DFT results

DFT (r2SCAN) predicts that AgIr2S4 (space group Fd-3m) has a mean atomic volume of 18.5 Å³/atom. DFT (r2SCAN) predicts that LiSr2PdH6 (space group P4/mmm) has a mean atomic volume of 11.3 Å³/atom. PET-OMat-S (machine-learned potential) gives fcc Ir (space group Fm-3m) (-3% biaxial strain in the (001) plane) a mean atomic volume of 14.0 Å³/atom. Experiment gives unstrained Ir (Fm-3m) a volume of 14.15 Å³/atom (diffraction). r²SCAN+rVV10 predicts that Li4UO5 (space group I4/m) has a mean atomic volume of 9.8 Å³/atom.